For cesium (Cs), the ionization potential is 3.89 eV.

What is the ionization potential of barium (Ba)? It is 5.21 eV.

Lanthanum (La)'s ionization potential is 5.58 eV.

The ionization potential of cerium (Ce) is 5.54 eV.

The ionization potential of praseodymium (Pr) is 5.47 eV.

The ionization potential of neodymium (Nd) is 5.53 eV.

Promethium (Pm) has an ionization potential of 5.58 eV.

What is the ionization potential of samarium (Sm)? It is 5.64 eV.

The ionization potential of europium (Eu) is 5.67 eV.

Gadolinium (Gd)'s ionization potential is 6.15 eV.